DFT results

Na2LiAuO2 (space group #72); HSE06+D3; calculated minimum direct energy gap: 2.11 eV; ρ: 6.24 g/cm3; signed distance to the hull of all other phases (positive above): 106 meV/atom
KCo4S4 (space group Cmmm), double counting: fixed, kelvin: 600; PBEsol+DMFT at 600 K with a fixed double counting; magnetic-ion share of the DMFT DOS at the gap edge where that share is smaller (0 if gapless or if a wide band sets the gap): 0.0 %
rock-salt ScAs (space group Fm-3m); PET-MAD-S 1.6 (machine-learned potential) (remark: without LO-TO splitting); highest Γ-point phonon frequency: 223 cm⁻¹
Sr2NiSbO6 (space group I4/m), u: 12.0, double counting: following, kelvin: 600; PBEsol+DMFT at 600 K with U = 12 eV; magnetic-ion share of the DMFT DOS at the gap edge where that share is smaller (0 if gapless or if a wide band sets the gap): 0.0 %
lutetium oxide bromide (LuOBr) (space group #166); r2SCAN+rVV10; mean atomic volume: 19.6 Å³/atom; vs lab value: LuOBr (P4/nmm): volume = 19.73 Å³/atom (293 K, diffraction)
Hf3TeSe2S3 (space group #8); r2SCAN+rVV10; ρ: 6.53 g/cm3; signed distance to the hull of all other phases (positive above): 18 meV/atom; cohesive energy per atom: 5.70 eV/atom
CdHgZn2S4 (space group #8), (010) slab, 7.9 Å film; DFT-r2SCAN; surface ionization energy: 6.25 eV
KV2Se4 (space group #2); DFT-PBE; ρ: 4.31 g/cm3; signed distance to the hull of all other phases (positive above): -39 meV/atom; cohesive energy per atom: 4.05 eV/atom
LiLa2IrO6 (space group #14); DFT-r2SCAN; ρ: 7.72 g/cm3; signed distance to the hull of all other phases (positive above): -39 meV/atom; cohesive energy per atom: 5.94 eV/atom
Ba3Ga4O9 (space group #5); DFT-r2SCAN; calculated minimum direct energy gap: 3.40 eV
MnInBi2 (space group I-42d), transition: Curie; r2SCAN linear response, Monte Carlo; TC from linear-response Jij: 606 K
Rb3TaO4 (space group #36); DFT-HSE06; calculated energy band gap: 4.96 eV
Hf2NiZn (space group #225); DFT-r2SCAN; ρ: 11.85 g/cm3; signed distance to the hull of all other phases (positive above): 119 meV/atom; cohesive energy per atom: 4.97 eV/atom; electronic density of states at the Fermi level N(EF): 0.46 per eV per atom
SrAl2O4 (space group Pnma); DD-r2SCANH with spin-orbit coupling; calculated energy band gap: 7.83 eV; vs lab value: SrAl2O4 (P21): band gap = 6.5 eV
BrF2 (space group #1); r2SCAN+rVV10; calculated minimum direct energy gap: 2.94 eV
AgTlSe2 (space group I-42d); PET-OMAD-S (machine-learned potential); C44: 20.83 GPa; VRH Poisson's ratio: 0.366; polycrystalline longitudinal elastic wave velocity vl: 3.112 km/s; transverse wave speed cT in a polycrystalline solid: 1.431 km/s; Debye temperature ΘD from the average sound velocity: 157.3 K
Rb4Mn3F12 (space group Cmmm); r2SCAN+U; mean atomic volume: 15.8 Å³/atom
YNiC2 (space group #38), -2% biaxial strain in the (001) plane; LAK; mean atomic volume: 12.2 Å³/atom
molybdenum(IV) sulfide (MoS2) (space group #12); vdW-DF-cx; formation energy from the elements: -0.79 eV/atom; vs lab value: MoS2 (P63/mmc): formation enthalpy = -275 kJ/mol, or -0.95 eV/atom (298 K)
yavapaiite-type BaMo(PO4)2; DFT-r2SCAN; ρ: 4.12 g/cm3; signed distance to the hull of all other phases (positive above): -15 meV/atom; cohesive energy per atom: 5.69 eV/atom
Re2Ru5B13 (space group #156); DFT-r2SCAN; ρ: 9.35 g/cm3; signed distance to the hull of all other phases (positive above): 8 meV/atom; cohesive energy per atom: 6.72 eV/atom; electronic density of states at the Fermi level N(EF): 0.24 per eV per atom
alpha-scandium, at 6 GPa; DFT-PBEsol; mean atomic volume: 21.6 Å³/atom; vs lab value: Sc (P63/mmc) at ambient pressure: volume = 24.97 Å³/atom (diffraction)
ringwoodite (dimagnesium silicate); BLYP (remark: doubtful); hole effective mass (harmonic mean over directions): 3.373 m_e
BaSn5 (space group #191); DFT-r2SCAN; compression modulus: 39 GPa